{"formula": "monoclinic Sr₂Ag₂ZrS₅", "sg": "#12", "case": "start: r²SCAN", "xc": "GW (G0W0@r2SCAN)", "calculated band gap [eV]": 1.39}
{"formula": "2H-WSe₂", "case": "-3% [0001] uniaxial strain, lateral dimensions fixed", "xc": "HSE06+D3(BJ)", "calculated band gap [eV]": 1.32, "measured": "unstrained WSe2 (2H, P63/mmc): band gap 1.2 eV"}
{"formula": "monoclinic RuAsSe", "sg": "#4", "case": "(100) surface, thickness t = 11.2 Å", "xc": "r2SCAN+rVV10", "calculated band gap [eV]": 0.23}
{"formula": "hexagonal Ba₅Nb₃O₃F₂₀", "sg": "#176", "xc": "HSE06", "calculated band gap [eV]": 2.96}
{"formula": "monoclinic Mn₂FeSbO₆", "sg": "#14", "xc": "HSE06", "calculated band gap [eV]": 2.72}
{"formula": "cubic Sr₆SnO₈", "sg": "#225", "xc": "HSE06", "calculated band gap [eV]": 3.97}
{"formula": "SrB2PbS6", "sg": "R-3", "xc": "CAM-B3LYP", "calculated band gap [eV]": 3.55}
{"formula": "cubic Sr₂FeTaO₆", "sg": "#225", "xc": "HSE06", "calculated band gap [eV]": 2.82, "measured": "Sr2FeTaO6 (alloy, Pnma): band gap 2.08 eV (nanostructure, diffuse reflectance)"}